With r2SCAN+U shifted to the HSE06 gap, we obtain for V2O3F3 [P1, no. 1] a refractive index at 589 nm (at 34° from a) of 1.98, a refractive index at 589 nm (at 13° from b) of 2.02 and a refractive index at 589 nm (at 33° from c) of 2.19.

Calculations on a sheet of Fe2Ga2S5 [P63/mmc] (1 layer) with rVV10 (remark: not the ground state) yield a cleavage energy of 0.35 J/m2.

Calculations on Cu4KS3 [P4/mmm, no. 123] (under biaxial strain of -1% in the (001) plane) with HSE06 yield a theoretical band gap of 0.00 eV. As measured, unstrained Cu4KS3 (P4/mmm) has a band gap of 0 eV (metallic, no gap).

With r2SCAN, we obtain for CsGaF4 [P4/mmm] an electrons per atom (filled shells, F 2p) of 5.7 and a band centre from the valence band top (filled shells, F 2p) of -1.37 eV.

Calculations on C16H14F6N4O6S2Te2 [P-1, no. 2] with r2SCAN+rVV10 yield a volume of 10.8 Å³/atom.

With r2SCAN, we obtain for AlMn [P4/nmm, no. 129] a nearest neighbours (Mn–Al) of 2.62 Å.

With r2SCAN and r2SCAN+rVV10, we obtain for cinnabar (HgS) [P3221, no. 154] (remark: signs depend on the cell's orientation) an ions' part of the Pockels coefficient (r11) of 2.95 pm/V and an ions' part of the Pockels coefficient (r41) of -1.21 pm/V.

With r2SCAN, we obtain for AlZnBS4 [I-4, no. 82] an elastic constant (C16) of -0.8 GPa.

Calculations on Zr4Sc [I4/m, no. 87] with r2SCAN yield a resistivity times mean free path along worst axis of 10.0 ×10⁻¹⁶ Ω m².

With an estimate of Ce³⁺'s light (r2SCAN+U ΔSCF and a learned potential's force constants), we obtain for La2B8O15 [P2/c, no. 13] an estimated Stokes shift of Ce³⁺ of 0.66 eV and an estimated width of each of Ce³⁺'s two emission bands at 300 K of 325 meV.

With r2SCAN+U, we obtain for Ni3ZnB4O10 [P1, no. 1] an energy above hull of 19 meV/atom and a density of 4.35 g/cm³.

Calculations on AlZn2Zr2 [P4/mbm, no. 127] with r2SCAN yield a mean Bader charge (Zr) of 1.32 e, a mean Bader charge (Zn) of -1.51 e and a mean Bader charge (Al) of 0.37 e.